Q: What does r2SCAN give for Sc8IrGa3 in #186?
A: The volume per atom is 20.5 Å³ per atom.

Task: estimate the r2SCAN+rVV10 result for amorphous HfON (38.3 at.% Hf, 32.1 at.% O and 29.6 at.% N) (remark: a learned potential made the glass; this method failed its lab check; its conductivities tend to be low).
Answer: κ_AF at 600 K 0.995 W/m·K

Task: estimate the r2SCAN result for Cu2PdGe in #69.
Answer: 4p-projected electron count per Ge site in the occupied bands 3.1 and barycentre of the filled part of the Ge 4p band referenced to the Fermi energy -4.39 eV

Task: estimate the r2SCAN result for Y2PdPt in #31 (remark: metallic, and in good metals electrons carry most of the heat).
Answer: ratio of bulk modulus to shear modulus 3.16, longitudinal wave speed c_L 3.98 km s⁻¹, transverse sound velocity 1.88 km s⁻¹, v_m 2.12 km s⁻¹, T_Debye 224 K and κ_L,min 0.55 W/m·K

Task: estimate the r2SCAN+rVV10 result for tetragonal ZnP2(001) with a trigonal Sb2Te(0001) overlayer (remark: this method failed a lab check: work of separation).
Answer: work of separation per unit area 0.44 J/m^2

Q: What does r2SCAN+U give for gamma-NiB4O7?
A: The volume per atom is 7.6 Å³ per atom.

Q: What does HSE06+SOC give for electrons in CdUO4 in Cmmm?
A: The largest ratio of power factor to scattering time at 300 K is 25 ×10¹⁰ W/(m K² s), the largest ratio of power factor to scattering time at 600 K is 26 ×10¹⁰ W/(m K² s) and the largest ratio of power factor to scattering time at 900 K is 22 ×10¹⁰ W/(m K² s).

Experimentally, Be3N2 (Ia-3) has a volume of 6.75 Å³/atom (diffraction).
Q: What does HSE06 give for Be3N2 in Ia-3?
A: The volume per atom is 6.6 Å³ per atom.

Q: What does r2SCAN give for GaPSe2S2 in #16 (remark: signs depend on the cell's orientation)?
A: The nonlinear optical coefficient d14 is -6.92 pm/V.

Task: estimate the r2SCAN+rVV10 result for trigonal Si3N4(10-10) with a cubic V3Sn(110) overlayer (remark: this method failed a lab check: work of separation).
Answer: work of separation per unit area 4.13 J/m^2

Task: estimate the r2SCAN+rVV10 result for C5H12ClN in #14.
Answer: magnitude of the Cl quadrupole coupling constant 6.66 MHz and highest zero-field quadrupole resonance frequency of the Cl nuclei 3.40 MHz

Q: What does r2SCAN+SOC give for holes in LaAgMo2O8 in #82 (remark: The holes are so heavy that they may hop rather than move in bands, which the calculation assumes)?
A: The S at carrier concentration 1e+18 cm⁻³ and T = 300 K is 753 uV/K, the S at carrier concentration 1e+19 cm⁻³ and T = 300 K is 555 uV/K, the S at carrier concentration 1e+20 cm⁻³ and T = 300 K is 357 uV/K and the S at carrier concentration 1e+21 cm⁻³ and T = 300 K is 163 uV/K.

Q: What does r2SCAN+rVV10 give for In4PbBi2Te in #99?
A: The calculated VBM–CBM gap is 0.00 eV.

Task: estimate the MACE-MPA-0 (machine-learned potential) result for Ce2PdGe in #11 (remark: without LO-TO splitting).
Answer: ω_max(Γ) 144 1/cm

Experiment gives Zn2Mo3O8 (P63mc) a volume of 10.94 Å³/atom (diffraction).
Task: estimate the PBE+U result for Zn2Mo3O8 in P63mc.
Answer: volume per atom 11.4 Å³ per atom

Q: What does rVV10 give for NbBSe in #166 (uniaxial [1-100] strain of -0.75%)?
A: The volume per atom is 15.4 Å³ per atom.

Task: estimate the r2SCAN result for Ca2AgTeO6 in #1.
Answer: magnetization M 0.00 μ_B/atom

Q: What does r2SCAN give for K(H3PO4)(H2PO4) in #14?
A: The √⟨u_a²⟩ of K at 298 K is 0.183 Å, the u_rms(K) along b at 298 K is 0.170 Å, the root mean square atomic displacement (K, ∥ c, 298 K) is 0.174 Å, the √⟨u_a²⟩ of H at 298 K is 0.197 Å, the u_rms(H) along b at 298 K is 0.202 Å and the root mean square atomic displacement (H, ∥ c, 298 K) is 0.193 Å.

Task: estimate the r2SCAN shifted to the HSE06 gap result for Cd3O2S in #9.
Answer: calculated energy difference ΔE (absorption onset minus band gap) 0.04 eV, photon energy hν at the 10 per micron onset of direct absorption 2.21 eV, linear absorption coefficient (direct transitions, 589 nm) 9.5 per μm and theoretical maximum power conversion efficiency of a 0.5 μm thick solar cell from direct absorption 31.7 %

Task: estimate the r2SCAN result for Y4MnSn8 in #25.
Answer: maximum sphere-projected spin moment 3.64 μ_B

Q: What does r2SCAN give for Gd5Y11O24 in #1?
A: The stiffness coefficient c11 is 239 GPa, the stiffness coefficient c12 is 99.5 GPa, the stiffness coefficient c13 is 99.5 GPa, the stiffness coefficient c22 is 236 GPa, the stiffness coefficient c23 is 104 GPa and the stiffness coefficient c33 is 236 GPa.

Q: What does HSE06 give for a B dopant on a W site (BW) in 2H-WSe2 (remark: further charges may be stable)?
A: The (-1/0) thermodynamic transition level above the valence band edge is 0.62 eV and the (-1/0) thermodynamic transition level below the conduction band edge is 0.90 eV.

Q: What does r2SCAN+rVV10 give for cubic SiC2N4(110) with a CaF2-type NiSi2(110) overlayer (remark: this method failed a lab check: work of separation)?
A: The work of separation per unit area is 0.64 J/m^2.

Task: estimate the r2SCAN+U result for Li2MnFe(BO3)2 in #9.
Answer: calculated VBM–CBM gap 3.22 eV

Task: estimate the r2SCAN result for Ca4Al6O12Te in I-43m (at 300 K).
Answer: thermal-conductivity-weighted median phonon group velocity 2.4 km s⁻¹

Q: What does r2SCAN give for Sr2Pd6P in C2/m?
A: The E_form is -0.64 eV atom⁻¹.

Task: estimate the r2SCAN+rVV10 result for La6Sb2PSe3 in #12.
Answer: reflectance at 450 nm 29 %, reflectance at 550 nm 28 %, reflectance at 633 nm 24 % and reflectance at 650 nm 23 %

Task: estimate the r2SCAN+U result for Cu6MgOF11 in #1.
Answer: volume per atom 12.2 Å³ per atom

Task: estimate the r2SCAN+rVV10 result for Sb3TeAt7 in P3m1.
Answer: average Sb Bader charge 0.76 e, average Te Bader charge -0.35 e and average At Bader charge -0.28 e

Task: estimate the r2SCAN result for a neutral Na vacancy in NaHf2(AsO4)3 in R-3c (Na-rich).
Answer: defect formation enthalpy ΔH_f 5.72 eV

Task: estimate the r2SCAN result for BaCa2WN4 in #31.
Answer: largest electro-optic tensor element r_ij 4.09 pm/V, maximum n³r 43.4 pm/V and max. EO figure of merit n³r/ε_r (ε_r parallel to the field) 3.64 pm/V

Task: estimate the r2SCAN+rVV10 with HSE06 band edges result for Cu vacancy in I-Cu2WS4 in I-42m (in the growth that favours it most).
Answer: E_f(q = 0, E_F = E_VBM) 1.61 eV and E_f(q = -1, E_F = E_VBM) 1.81 eV